Computed values

angelellite (Fe$_{4}$As$_{2}$O$_{11}$) (P-1, triclinic), neutral Fe vacancy (site 2 of 2), 34-atom cell; PBEsol (remark: not the ground state; doubtful: the moment doesn't fit the electron count, so bands are partly filled on this k-mesh); density of electronic states g(E) within roughly 0.4 eV on either side of the Fermi level 0.417 states/eV per atom; degree of spin polarisation around E$_{F}$ -42.81 %; net spin magnetization integrated over the cell 29.78 Bohr magnetons; largest local spin magnetic moment μ$_{spin}$ 3.761 Bohr magnetons
AgAlSe2 (Ibam); LDA; hole eff. mass (directional harmonic avg.) 1.079 m0
TeSe$_{3}$O (P1, triclinic); PBEsol; min. optical phonon freq. at Γ (imag. as negative) 35.85 cm^-1; average ε$_{∞}$ 12.78; long-wavelength refractive index n$_{∞}$ averaged over polarisation directions 3.575
Ba$_{2}$InSbSe$_{5}$ (Cmc2$_{1}$, orthorhombic), on the r2SCAN+rVV10 structure; B3LYP; calculated band-gap energy 1.8 eV [experimental value: optical gap = 1.92 eV (at an unstated temperature)]
magnesium indium tin oxide MgIn$_{2}$SnO$_{6}$ (R3, rhombohedral), electron carriers; HSE06 + spin-orbit coupling; peak τ-scaled power factor σS²/τ at room temperature 2.1 ×10¹⁰ W/(m K² s); peak τ-scaled power factor σS²/τ at 600 K 5.8 ×10¹⁰ W/(m K² s); peak τ-scaled power factor σS²/τ at 900 K 10 ×10¹⁰ W/(m K² s)
Al$_{2}$CS (Pna2$_{1}$, orthorhombic); r2SCAN+rVV10; formation energy -0.7 eV per atom
strontium palladium chromium oxide SrPdCr$_{2}$O$_{8}$ (P-3, trigonal); HSE06; calculated direct band gap 2.88 eV
intermetallic TiPdPt$_{4}$ (Cmmm, orthorhombic); r2SCAN; elastic constant C$_{11}$ 328 GPa; elastic constant C$_{12}$ 204 GPa; elastic constant C$_{13}$ 211 GPa; elastic constant C$_{22}$ 331 GPa; elastic constant C$_{23}$ 191 GPa; elastic constant C$_{33}$ 327 GPa
tantalum osmium silicide Ta$_{4}$OsSi$_{3}$ (I4/mcm, tetragonal); r2SCAN; volume 15 Å^3/atom
calcium copper antimonide CaCuSb (P6$_{3}$/mmc, hexagonal); HSE06 + spin-orbit coupling; relaxation-time-normalized electrical conductivity of the undoped crystal at room temperature 0.32 ×10¹⁸ per Ω m s; relaxation-time-normalized electrical conductivity of the undoped crystal at 600 K 2.2 ×10¹⁸ per Ω m s; relaxation-time-normalized electrical conductivity of the undoped crystal at 900 K 5.1 ×10¹⁸ per Ω m s
strontium iron arsenide SrFe$_{4}$As$_{12}$ (Im-3, cubic); r2SCAN; As local moment 0.00 Bohr magnetons
Ti2MnPt (Fm-3m); r2SCAN; net magnetic moment μ 0.3 Bohr magnetons per atom
tetragonal CsAuI$_{3}$ perovskite; PBE0; formation energy -0.8 eV per atom
Nd4Si2O7Se3 (I41/amd); r2SCAN; phonon contribution to the Helmholtz free energy (T = 50 K) 62 meV atom⁻¹; phonon contribution to the Helmholtz free energy (T = 100 K) 60 meV atom⁻¹; phonon contribution to the Helmholtz free energy (T = 200 K) 46 meV atom⁻¹; phonon contribution to the Helmholtz free energy (T = 298 K) 25 meV atom⁻¹; phonon contribution to the Helmholtz free energy (T = 600 K) -77 meV atom⁻¹; phonon contribution to the Helmholtz free energy (T = 1000 K) -268 meV atom⁻¹
PdSeS (P2$_{1}$2$_{1}$2$_{1}$, orthorhombic); r2SCAN and r2SCAN+rVV10; static ε$_{r}$ 14
Li3Ni3O3F5 (Cm); r2SCAN+U; volume 10 Å^3/atom